First-principles data

Crystal	Space group	System	Theory	Result	lab value
Zn3V2O8	Cmce	-	r2SCAN, quasi-harmonic to first order, at constant pressure, with the electrons' part, if any	constant-pressure heat capacity Cp at 300 K computed with the r2SCAN functional 250 J/(mol K)	-
SrMoO4 (strontium molybdate(VI))	#81	-	PBEsol, quasi-harmonic to first order, at constant pressure	Cp at 300 K (PBEsol) 117.0 J/(mol K)	SrMoO4 (I41/a): heat capacity 27.982 cal/(mol K) (298 K)
Cr2O3	R-3c	-	PBEsol, harmonic, at constant volume	isochoric heat capacity at T = 298 K from harmonic lattice dynamics (DFT-PBEsol) 90.0 J/(mol K)	heat capacity 118.7 J/(mol K) (corundum, 298 K)
ordered Zn0.75Cd0.25S	#215	-	GGA-PBEsol	coefficient of linear expansion at 300 K averaged over the three principal axes 6.047 ×10⁻⁶ K⁻¹; overall Grueneisen parameter (T = 300 K) 0.733; Cp(300 K) 45.54 J/(mol K); S(298.15 K) 62.26 J/(mol K)	-
RuO2 (ruthenia)	#136	-	PET-OMAD-S (machine-learned potential)	coefficient of linear expansion at 300 K averaged over the three principal axes 3.585 ×10⁻⁶ K⁻¹; overall Grueneisen parameter (T = 300 K) 0.957; Cp(300 K) 53.94 J/(mol K); S(298.15 K) 44.43 J/(mol K)	linear thermal expansion coefficient 3.6 10⁻⁶/K (polycrystal, 293 K), heat capacity 56.5 J/(mol K) (298 K)
HoPd7Ge2	#139	-	a learned potential, quasi-harmonic to first order, at constant pressure, on a structure that the potential relaxed and DFT didn't	constant-pressure heat capacity at 300 K from a machine-learning potential 243 J/(mol K)	-
cubic cadmium difluoride (CdF2)	-	at 10 GPa	PET-OMAD-S (machine-learned potential)	lowest zone-center optical phonon frequency (negative if imaginary) 270.5 cm^-1; coefficient of linear expansion at 300 K averaged over the three principal axes 10.91 ×10⁻⁶ K⁻¹; overall Grueneisen parameter (T = 300 K) 1.716; Cp(300 K) 66.36 J/(mol K); S(298.15 K) 75.30 J/(mol K)	CdF2 (Fm-3m) at ambient pressure: heat capacity 66 J/(mol K) (298 K), standard entropy 77.4 J/(mol K) (single crystal, 298 K); CdF2 (fluorite, Fm-3m) at ambient pressure: linear thermal expansion coefficient 22 10⁻⁶/K (single crystal, 295 K), Grüneisen parameter 2.446 (295 K)
NaLiN2O6	P21/c	element: Li	a learned potential, harmonic, on a structure that the potential relaxed and DFT didn't	edge ratio ν_high/ν_low of the lowest-lying vibrational band gap predicted by an ML potential (1 for a gapless spectrum) 1.04; zero-point vibrational energy (ZPVE) from a machine-learning interatomic potential 99.4 meV per atom; vibrational entropy at 298 K by a learned potential 190 J/(mol K); average vibrational frequency of Li from a machine-learning potential 280 cm^-1; 1D u_rms (Li, 298 K, ML potential) 0.153 Å	-
B2 MgAg	-	-	PET-OMAD-S (machine-learned potential)	coefficient of linear expansion at 300 K averaged over the three principal axes 23.12 ×10⁻⁶ K⁻¹; overall Grueneisen parameter (T = 300 K) 2.091; Cp(300 K) 49.32 J/(mol K); S(298.15 K) 74.64 J/(mol K)	linear thermal expansion coefficient 21 10⁻⁶/K (293 K), heat capacity 48.8 J/(mol K) (290 to 373 K, mean over 17-100 C)
LiCaPt	#189	-	PET-OMAD, quasi-harmonic to first order, at constant pressure (on a structure that the potential relaxed and DFT didn't)	constant-pressure heat capacity at 300 K from a machine-learning potential 70.2 J/(mol K)	-
Al3InP4	P-43m	-	GGA-PBEsol	coefficient of linear expansion at 300 K averaged over the three principal axes 3.289 ×10⁻⁶ K⁻¹; overall Grueneisen parameter (T = 300 K) 0.494; Cp(300 K) 169.60 J/(mol K); S(298.15 K) 191.44 J/(mol K)	-
Mg2Pd5ZnB2	#127	-	PBEsol, quasi-harmonic to first order, at constant pressure, with the electrons' part, if any	Cp at 300 K (PBEsol) 231 J/(mol K)	-
CaPdZn	#189	-	PET-OMAD, quasi-harmonic to first order, at constant pressure (on a structure that the potential relaxed and DFT didn't)	constant-pressure heat capacity at 300 K from a machine-learning potential 74.1 J/(mol K)	-
LaB2C2	P4/mbm	-	PBEsol, quasi-harmonic to first order, at constant pressure, with the electrons' part, if any	Cp at 300 K (PBEsol) 73.5 J/(mol K)	-
Hf3TiNi4Sn4	#215	-	PET-OMAD-S (machine-learned potential)	coefficient of linear expansion at 300 K averaged over the three principal axes 8.966 ×10⁻⁶ K⁻¹; overall Grueneisen parameter (T = 300 K) 1.534; Cp(300 K) 285.6 J/(mol K); S(298.15 K) 393.7 J/(mol K)	-
CuInTe2	I-42d	-	GGA-PBEsol	coefficient of linear expansion at 300 K averaged over the three principal axes 7.688 ×10⁻⁶ K⁻¹; overall Grueneisen parameter (T = 300 K) 0.865; Cp(300 K) 97.28 J/(mol K); S(298.15 K) 173.40 J/(mol K)	linear thermal expansion coefficient 7.1 10⁻⁶/K (chalcopyrite, 300 K), standard entropy 180.8 J/(mol K) (298 K, integrated from measured Cp, low-temperature calorimetry)
zircon-type lutetium orthoarsenate (LuAsO4)	-	-	PET-OMAD-S (machine-learned potential)	lowest zone-center optical phonon frequency (negative if imaginary) 96.06 cm^-1; coefficient of linear expansion at 300 K averaged over the three principal axes -1.243 ×10⁻⁶ K⁻¹; overall Grueneisen parameter (T = 300 K) -0.176; Cp(300 K) 114.90 J/(mol K); S(298.15 K) 133.02 J/(mol K)	-
Li2Zr(CN2)3	#167	-	PBEsol, harmonic	ratio of upper to lower edge frequency of the lowest phonon band gap (PBEsol, 1 if no gap) 1.09; ZPE (PBEsol) 101.8 meV per atom; PBEsol vibrational entropy S_vib at 298 K 222 J/(mol K)	-
Li2PdGa	F-43m	-	PET-OMAD-S (machine-learned potential)	lowest zone-center optical phonon frequency (negative if imaginary) 158.1 cm^-1; coefficient of linear expansion at 300 K averaged over the three principal axes 19.18 ×10⁻⁶ K⁻¹; overall Grueneisen parameter (T = 300 K) 1.561; Cp(300 K) 90.16 J/(mol K); S(298.15 K) 112.60 J/(mol K)	-
Cs6AuSbTe	#44	-	r2SCAN+rVV10, harmonic, at constant volume	isochoric heat capacity at 298 K from r2SCAN harmonic lattice dynamics 223.2 J/(mol K)	-
Li3MoO4	#2	-	r2SCAN, harmonic, at constant volume	isochoric heat capacity at 298 K from r2SCAN harmonic lattice dynamics 147.2 J/(mol K)	-
Y3Cu3Sb4	#220	-	r2SCAN, harmonic, at constant volume	isochoric heat capacity at 298 K from r2SCAN harmonic lattice dynamics 240 J/(mol K)	-
LiBa2Cd	Fm-3m	-	r2SCAN, harmonic	high-to-low edge ratio of the lowest-lying vibrational band gap at the r2SCAN level (1 if no gap opens) 2.69; phonon zero-point energy computed with the r2SCAN functional 16.9 meV per atom; r²SCAN-calculated S_vib at 298 K 206.8 J/(mol K); isochoric heat capacity at 298 K from r2SCAN harmonic lattice dynamics 97.2 J/(mol K)	-
NbAs	I41md	at 2.5 GPa	PET-OMAD-S (machine-learned potential)	lowest zone-center optical phonon frequency (negative if imaginary) 142.3 cm^-1; coefficient of linear expansion at 300 K averaged over the three principal axes 7.474 ×10⁻⁶ K⁻¹; overall Grueneisen parameter (T = 300 K) 1.632; Cp(300 K) 46.38 J/(mol K); S(298.15 K) 56.12 J/(mol K)	NbAs (Weyl semimetal phase, I41md) at ambient pressure: heat capacity 46.08 J/(mol K) (single crystal, 300 K, thermal relaxation calorimetry)
Pt4SiH2	P4/mmm	element: H, at: M	a learned potential, harmonic, on a structure that the potential relaxed and DFT didn't	edge ratio ν_high/ν_low of the lowest-lying vibrational band gap predicted by an ML potential (1 for a gapless spectrum) 1.48; zero-point vibrational energy (ZPVE) from a machine-learning interatomic potential 53.9 meV per atom; vibrational entropy at 298 K by a learned potential 186.9 J/(mol K); softest M-point phonon frequency from a machine-learned force field (MLFF, imaginary given as negative) 29 cm^-1; average vibrational frequency of H from a machine-learning potential 580 cm^-1; 1D u_rms (H, 298 K, ML potential) 0.196 Å	-
Li2PdSb	#216	-	PET-OMAD-S (machine-learned potential)	lowest zone-center optical phonon frequency (negative if imaginary) 135.4 cm^-1; coefficient of linear expansion at 300 K averaged over the three principal axes 19.48 ×10⁻⁶ K⁻¹; overall Grueneisen parameter (T = 300 K) 1.732; Cp(300 K) 92.52 J/(mol K); S(298.15 K) 122.76 J/(mol K)	-
Yb2Pd2In	P4/mbm	-	PBEsol, quasi-harmonic to first order, at constant pressure, with the electrons' part, if any	Cp at 300 K (PBEsol) 130.0 J/(mol K)	-
SrTl3	#221	-	PBEsol, quasi-harmonic to first order, at constant pressure, with the electrons' part, if any	Cp at 300 K (PBEsol) 107.6 J/(mol K)	-
B2 CoAl	Pm-3m	-	GGA-PBEsol	coefficient of linear expansion at 300 K averaged over the three principal axes 9.141 ×10⁻⁶ K⁻¹; overall Grueneisen parameter (T = 300 K) 1.666; Cp(300 K) 43.90 J/(mol K); S(298.15 K) 42.24 J/(mol K)	standard entropy 54.4 J/(mol K) (cubic, 298 K)
Zr2SnB2	#187	-	PBEsol, quasi-harmonic to first order, at constant pressure, with the electrons' part, if any	Cp at 300 K (PBEsol) 99.0 J/(mol K)	-
rock-salt HfN	Fm-3m	-	GGA-PBEsol	coefficient of linear expansion at 300 K averaged over the three principal axes 6.061 ×10⁻⁶ K⁻¹; overall Grueneisen parameter (T = 300 K) 1.834; Cp(300 K) 40.06 J/(mol K); S(298.15 K) 44.14 J/(mol K)	linear thermal expansion coefficient 6.9 10⁻⁶/K (cubic B1, 273 to 1273 K), heat capacity 40.4 J/(mol K), standard entropy 45.66 J/(mol K) (298 K)
B2 RuAl	Pm-3m	-	GGA-PBEsol	coefficient of linear expansion at 300 K averaged over the three principal axes 7.913 ×10⁻⁶ K⁻¹; overall Grueneisen parameter (T = 300 K) 1.838; Cp(300 K) 45.88 J/(mol K); S(298.15 K) 50.56 J/(mol K)	-